Calculated properties

r2SCAN meta-GGA run on Zr5Zn4Al (space group P4/mmm, #123) finished: ρλ along the worst axis = 49.5 ×10⁻¹⁶ Ω m²
r2SCAN meta-GGA run on AuSiAs (space group C2) finished: powder SHG coefficient = 145 pm/V, largest second-harmonic generation d coefficient for all-parallel polarisations = 255 pm/V, nonlinear optical Miller delta δM = 0.024 pm/V
rVV10 run on Pb4Ga4GeS12 (space group P-42_1c, #114) finished: lattice parameter a = 12.882 angstrom, c = 6.141 angstrom [expt.: a = 12.673, c = 6.128 Å (tetragonal)]
r2SCAN meta-GGA run on Ni2MnIn (space group Fm-3m) finished: maximum local magnetic moment = 3.85 μB, saturation magnetization = 1.03 T, magnitude of the spin polarization at the Fermi level = 58 %, ferromagnetic stabilization energy relative to the lowest competing magnetic order = 31 meV per magnetic atom [expt.: ordered moment = 3.7 μB (for Mn, 15 K, XMCD), saturation moment per atom = 1.11 μB (L2_1)]
HSE06 hybrid DFT run on Na2InGaBr4 (space group P2/m) finished: calculated minimum direct band gap = 3.20 eV, calculated fundamental gap including spin–orbit effects = 2.98 eV
HLE17 run on CsRbHgGeSe4 (space group I-4, #82) finished: effective mass of electrons = 0.56 m0
r2SCAN meta-GGA run on Y3Mg2In4 (space group C2/m, #12) finished: cell volume per atom = 25 Å³ per atom
HSE06 with r²SCAN's spin-orbit shift run on 2D heterostructure WSi2N4/MoTeSe finished: calculated bandgap of the bottom layer = 1.592 eV, calculated bandgap of the top layer = 2.730 eV
r²SCAN with HSE06 band edges run on pyrochlore Sc2Si2O7, Ni atom occupying a Sc lattice site finished: (+1/0) level relative to the valence band maximum = 0.30 eV, (+1/0) level's depth below the conduction band minimum = 5.37 eV, (0/−1) level relative to the valence band maximum = 1.35 eV, (0/−1) level's depth below the conduction band minimum = 4.32 eV, (−1/−2) level relative to the valence band maximum = 4.63 eV, (−1/−2) level's depth below the conduction band minimum = 1.04 eV
r2SCAN meta-GGA run on Ca2MnGaS5 (space group Cmc2_1, #36), evaluated at temperature T = 600 K finished: median velocity of phonons carrying heat along the worst-conducting direction = 1.6 km/s, median relaxation time τ of the heat carriers in the most thermally resistive direction = 3.8 ps
r2SCAN meta-GGA run on Li2VO2(PO4) (space group Pna2_1, #33) finished: phonon contribution to the Helmholtz free energy (T = 50 K) = 87 meV per atom, phonon contribution to the Helmholtz free energy (T = 100 K) = 86 meV per atom, phonon contribution to the Helmholtz free energy (T = 200 K) = 79 meV per atom, phonon contribution to the Helmholtz free energy (T = 298 K) = 67 meV per atom, phonon contribution to the Helmholtz free energy (T = 600 K) = -5 meV per atom, phonon contribution to the Helmholtz free energy (T = 1000 K) = -152 meV per atom
r²SCAN+U run on NdCrTeO6 (space group P-31c, #163) finished: shear modulus μ = 69.7 GPa, Young's modulus = 182 GPa, negative ratio of transverse to axial strain = 0.30, volumetric mass density = 5.94 g/cc, bulk modulus of elasticity = 151 GPa, A^U = 0.73